DFT results

hP12-WB2 (space group P63/mmc)
functional: r2SCAN meta-GGA
formation energy: -0.33 eV atom⁻¹

La3PSe2 (space group C2/m)
functional: r²SCAN+rVV10
formation energy: -2.19 eV atom⁻¹

TaZr5Sb2 (space group I4/mcm)
functional: r2SCAN meta-GGA
formation energy: -0.54 eV atom⁻¹

RbCs3OBr2 (space group Immm)
functional: AM05
formation energy: -1.72 eV atom⁻¹

Fr3NpCl6 (space group C2/m)
functional: r²SCAN+rVV10
formation energy: -2.36 eV atom⁻¹

AlGa2Ni4Lu (space group R-3m)
functional: MS-PBEl
remark: doubtful: it includes the strain energy of another functional's geometry
formation energy: -0.52 eV atom⁻¹

rocksalt LaN (space group Fm-3m)
functional: revPBE
formation energy: -1.16 eV atom⁻¹
observed: formation enthalpy -301.5 kJ/mol (298 K)

CrTi5ZrN7 (space group R3m)
functional: r2SCAN meta-GGA
formation energy: -1.75 eV atom⁻¹

MoV2TiO6 (space group R3)
functional: MS-PBEl
remark: doubtful: it includes the strain energy of another functional's geometry
formation energy: -2.25 eV atom⁻¹

C21H15BrO (space group Cc)
functional: r²SCAN+rVV10
formation energy: -0.02 eV atom⁻¹

Pb7S3Se4 (space group C2/m)
functional: r2SCAN meta-GGA
formation energy: -0.68 eV atom⁻¹

HfSiO4 (space group I41/amd)
functional: GGA-PBEsol
formation energy: -3.32 eV atom⁻¹
observed: formation enthalpy -2050 kJ/mol, or -3.542 eV/atom (powder, 298 K, drop solution calorimetry)

GaScGeTe (space group P21/m), 2 + 2 superlattice
functional: r2SCAN meta-GGA
formation energy: -0.55 eV atom⁻¹

NbMn3Pd12 (space group P4/mmm)
functional: r2SCAN meta-GGA
formation energy: -0.41 eV atom⁻¹

tetragonal Heusler MnRh2Sb
functional: r2SCAN meta-GGA
formation energy: -0.50 eV atom⁻¹

Ti6O (space group P-31c)
functional: r2SCAN meta-GGA
formation energy: -0.89 eV atom⁻¹

SrGeN (space group P4/nmm)
functional: HSE06 hybrid DFT
formation energy: -0.52 eV atom⁻¹

ordered Zn0.25Hg0.75Te (space group Amm2)
functional: optB88-vdW
remark: doubtful: it includes the strain energy of another functional's geometry
formation energy: -0.15 eV atom⁻¹

In3CdAsSe4 (space group P1)
functional: r²SCAN+rVV10
formation energy: -0.63 eV atom⁻¹

ICl (space group P21/c)
functional: B3LYP
remark: it relaxed far from the starting structure
formation energy: -0.14 eV atom⁻¹
observed: formation enthalpy -35 kJ/mol (monoclinic)

Au5Si (space group P-62m)
functional: GGA-PBEsol
formation energy: 0.06 eV atom⁻¹

Cu2CdTiTe4 (space group I-42m)
functional: r2SCAN meta-GGA
formation energy: -0.40 eV atom⁻¹

InSr5Ge2 (space group I4/mcm)
functional: r2SCAN meta-GGA
formation energy: -0.61 eV atom⁻¹

Zr6NiN4 (space group Cmcm)
functional: r2SCAN meta-GGA
formation energy: -1.54 eV atom⁻¹

Zn2CoTi3 (space group P4/mmm)
functional: r2SCAN meta-GGA
formation energy: -0.28 eV atom⁻¹

MoHfN (space group P4/nmm)
functional: r2SCAN meta-GGA
formation energy: -1.28 eV atom⁻¹

GdCo3B2 (space group P6/mmm)
functional: r2SCAN meta-GGA
formation energy: -0.37 eV atom⁻¹

RhRb4O4 (space group C2/m)
functional: HSE06 hybrid DFT
formation energy: -1.14 eV atom⁻¹

TaRbCl6 (space group C2/m)
functional: PET-OMat-S (machine-learned potential)
formation energy: -1.77 eV atom⁻¹
observed: TaRbCl6 (phase not stated): formation enthalpy -1363.9 kJ/mol, or -1.767 eV/atom (single crystal, 298 K)

IrFeZr2 (space group P4/mmm)
functional: r2SCAN meta-GGA
formation energy: -0.51 eV atom⁻¹

Y2NbIr4Si3 (space group P-4m2)
functional: r2SCAN meta-GGA
formation energy: -1.06 eV atom⁻¹

Rh4RuTi5 (space group P4/mmm)
functional: r2SCAN meta-GGA
formation energy: -0.79 eV atom⁻¹